r²SCAN+rVV10 run on NaCuIn2Te4 in I-4 finished: Na-site Vzz = -0.062 ×10²¹ V/m², EFG asymmetry parameter η at the Na site = 0.00, modulus of the sodium nuclear quadrupole coupling e²Qq/h = 0.155 MHz, frequency of the uppermost Na NQR line = 0.078 MHz, Cu-site Vzz = 1.24 ×10²¹ V/m², EFG asymmetry parameter η at the Cu site = 0.00
rev-vdW-DF2 run on nickel orthotellurate in R3, #146 finished: mean atomic volume = 10.5 Å³/atom [measured: volume = 10.37 Å³/atom (292 K, diffraction)]
DFT (r2SCAN) run on La12Ru6Sn in Im-3, #204 finished: unscreened Drude plasma energy = 2.15 eV, lowest volume plasmon energy Ep = 10.94 eV, LSPR quality factor −ε′/ε″ (λ = 633 nm) = 0.13, solar absorptance αs (opaque) = 41 %, light transmittance τv of a 10 nm layer = 21 %, average interband contribution to Im(ε) in the 800–2500 nm range = 37
OFR2 run on LaRuRh2B in P4/mmm, on the lattice of ScRuRh2B finished: density of states within about 0.2 eV of the Fermi energy = 0.607 states/eV per atom
DFT (r2SCAN) run on Ba2SrIn2O6 in I4/mmm finished: F_vib(50 K) = 45 meV per atom, F_vib(100 K) = 42 meV per atom, F_vib(200 K) = 26 meV per atom, F_vib(298 K) = 1 meV per atom, F_vib(600 K) = -116 meV per atom, F_vib(1000 K) = -328 meV per atom
DFT (r2SCAN) run on La2O3 in R-3c, at 300 K finished: lattice thermal conductivity along the a axis within a single 100 nm grain = 3.8 W/m-K, phonon thermal conductivity in the b direction inside one 100 nm grain = 3.8 W/m-K, lattice thermal conductivity κL of an individual 100 nm crystallite along the c axis = 2.9 W/m-K
DD-RSH-CAM run on KHfS2F in P2_1/m, #11, Al on the Hf site finished: E(3+/1+) - E_VBM = 1.29 eV, E_CBM - E(3+/1+) = 2.41 eV, E(1+/1−) - E_VBM = 1.57 eV, E_CBM - E(1+/1−) = 2.13 eV
LDA+U run on CsKReBr6 in F-43m, #216 (remark: not the ground state; doubtful: the gap is so narrow that the bands may be inverted) finished: effective mass of electrons = 0.91 m₀
DFT (r2SCAN) run on Zr2CBi in P63/mmc finished: Bi-site Vzz = -52.7 ×10²¹ V/m², EFG asymmetry parameter η at the Bi site = 0.00, modulus of the bismuth nuclear quadrupole coupling e²Qq/h = 538 MHz, frequency of the uppermost Bi NQR line = 89.7 MHz
DFT (r2SCAN) run on Ba2Pd6SiP in R-3m finished: dNN(Pd–P) = 2.38 Å, dNN(Pd–Si) = 2.44 Å, dNN(Ba–Pd) = 3.29 Å
DFT (r2SCAN) run on CsY2Ag3S5 in Cmcm, #63 finished: DOS effective mass md* of the conduction band = 0.31 m₀, effective DOS Nc (T = 300 K) = 4.3e+18 cm⁻³, spacing of the two lowest CBs = 0.38 eV, effective hole mass = 0.80 m₀, m*_DOS,h = 0.95 m₀, valence-band effective DOS at 300 K = 2.3e+19 cm⁻³
hybrid DFT (HSE06) run on CaZr2IrO8 in Cmmm finished: high-frequency dielectric constant = 6.14, refr. index = 2.48, birefringence Δn = 0.295, below-gap reflectance = 0.181, clamped-ion polarisability = 23.1 Å³ per formula unit
DFT (r2SCAN) run on calcium carbide in I4/mmm, #139, neutral Ca vacancy, Ca-rich finished: change in total magnetic moment = 0.0 μB
r²SCAN+rVV10 run on calcium antimonide in Pnma, #62 finished: distance to the convex hull = 3 meV per atom, cohesive energy = 3.66 eV atom⁻¹, theoretical density = 3.80 g/cm^3, E_form (SOC) = -1.215 eV atom⁻¹ [measured: Ca3Sb2 (phase not stated): formation enthalpy = -1.51 eV/atom (298 K)]
r²SCAN+rVV10 run on La4P3Te in P63/mmc finished: bulk modulus B = 73 GPa
DFT (r2SCAN) run on MgSc4Se5 in I4/m, #87 finished: bulk modulus B = 83 GPa